Calculated properties

According to HSE, monoclinic GaS2BrO8 (No. 12) has a calculated least direct gap of 3.99 eV and a calculated band gap with spin-orbit coupling of 3.97 eV.

According to HSE, orthorhombic ordered BaSe0.25S0.75 (No. 65) has a calculated least direct gap of 2.99 eV and a calculated band gap with spin-orbit coupling of 2.91 eV.

According to HSE, monoclinic SiPN3 (No. 9) has a calculated least direct gap of 5.84 eV.

According to HSE06+D3, Ba2V2Te2O11 (P21/m) has a calculated least direct gap of 4.65 eV.

According to HSE, monoclinic ZnBrF (No. 14) has a calculated least direct gap of 5.19 eV and a calculated band gap with spin-orbit coupling of 5.04 eV.

At the HSE level, monoclinic RbCrP2Se2S5 (No. 5) shows a calculated least direct gap of 2.81 eV.

According to HSE, K4Ru(NO2)6 (R-3) has a calculated least direct gap of 4.05 eV and a calculated band gap with spin-orbit coupling of 3.98 eV.

According to r²SCAN, orthorhombic vanadium cobalt silicide VCoSi (No. 62) has a calculated least direct gap of 0.18 eV.

According to r2SCAN+rVV10, rhombohedral thallium plutonium telluride TlPuTe2 (No. 166) has a calculated least direct gap of 0.68 eV and a calculated band gap with spin-orbit coupling of 0.00 eV.

According to HSE, monoclinic Rb3Ta2AsS11 (No. 9) has a calculated least direct gap of 2.85 eV, a calculated band gap with spin-orbit coupling of 2.75 eV and a calculated least direct gap with spin-orbit coupling of 2.83 eV. When Rb3Ta2AsS11 (Cc) is measured, the optical gap is 2.21 eV (powder, electronic absorption spectroscopy).

According to HSE, hexagonal barium rhodium molybdenum oxide Ba3Rh2MoO9 (No. 194) has a calculated least direct gap of 2.41 eV and a calculated band gap with spin-orbit coupling of 2.36 eV.

According to HSE, triclinic Rb2Na4P6O18·6H2O (No. 2) has a calculated least direct gap of 7.12 eV and a calculated band gap with spin-orbit coupling of 7.06 eV.

According to HSE, RbTl2MoBr8 (P2/m) has a calculated least direct gap of 0.57 eV.

At the r²SCAN level, orthorhombic CsNaNbOF5 (No. 60) shows a calculated least direct gap of 5.14 eV.

According to HSE, double perovskite strontium copper tungstate has a calculated least direct gap of 3.74 eV and a calculated band gap with spin-orbit coupling of 3.67 eV.

According to GW (G₀W₀@r2SCAN), orthorhombic silicon diphosphide (No. 55) has a calculated least direct gap of 2.10 eV, a quasiparticle weight at valence top of 0.76 and a quasiparticle weight at conduction bottom of 0.78. In experiments on it, the optical gap is 1.89 eV (300 K, optical absorption).

According to HSE, rhombohedral cerium bismuth manganese oxide CeBi2MnO6 (No. 146) has a calculated least direct gap of 2.58 eV and a calculated band gap with spin-orbit coupling of 2.50 eV.

At the HSE level, AmTiO3Cl (C2/m) shows a calculated least direct gap of 2.94 eV.

According to r2SCAN+U, monoclinic gallium molybdenum oxide Ga3MoO6 (No. 11) has a calculated least direct gap of 2.11 eV.

According to HSE, monoclinic calcium tin telluride Ca5SnTe6 (No. 12) has a calculated least direct gap of 2.67 eV, a calculated band gap with spin-orbit coupling of 2.22 eV and a calculated least direct gap with spin-orbit coupling of 2.61 eV.

At the r²SCAN level, triclinic potassium iron neptunium nitride KFeNpN3 (No. 2) shows a calculated least direct gap of 0.23 eV and a calculated band gap with spin-orbit coupling of 0.16 eV.

According to r²SCAN, trigonal titanium tin oxide Ti4Sn5O18 (No. 150) has a calculated least direct gap of 2.81 eV.

At the HSE level, monoclinic magnesium vanadium chloride MgVCl4 (No. 10) shows a calculated least direct gap of 4.60 eV.

According to HSE, NHS2O4F2 (P21) has a calculated least direct gap of 8.28 eV and a calculated band gap with spin-orbit coupling of 8.19 eV.

According to HSE, orthorhombic strontium scandium gallium selenide Sr2ScGaSe5 (No. 36) has a calculated least direct gap of 2.23 eV, a calculated band gap with spin-orbit coupling of 2.10 eV and a calculated least direct gap with spin-orbit coupling of 2.10 eV.

According to r²SCAN, triclinic potassium lithium copper fluoride KLi2CuF8 (No. 2) has a calculated least direct gap of 0.49 eV.

According to HSE, HfH2Te (R3m) has a calculated least direct gap of 1.32 eV, a calculated band gap with spin-orbit coupling of 0.63 eV and a calculated least direct gap with spin-orbit coupling of 1.22 eV.

According to HSE, monoclinic Y5O4(SeO3)2Cl3 (No. 12) has a calculated least direct gap of 5.63 eV and a calculated band gap with spin-orbit coupling of 5.42 eV.

According to HSE, rhombohedral scandium indium selenide ScInSe2 (No. 166) has a calculated least direct gap of 1.52 eV and a calculated band gap with spin-orbit coupling of 0.51 eV.

According to HSE, monoclinic cobalt gold oxide Co3AuO6 (No. 12) has a calculated least direct gap of 2.41 eV and a density of 7.40 g/cm³.

At the r2SCAN+rVV10 level, tetragonal rubidium strontium uranium sulfide Rb2SrU2S7 (No. 139) shows a calculated least direct gap of 1.19 eV and a calculated band gap with spin-orbit coupling of 0.85 eV.

At the HSE level, triclinic Ag2AlAsS4 (No. 1) shows a calculated least direct gap of 2.75 eV and a calculated band gap with spin-orbit coupling of 2.32 eV.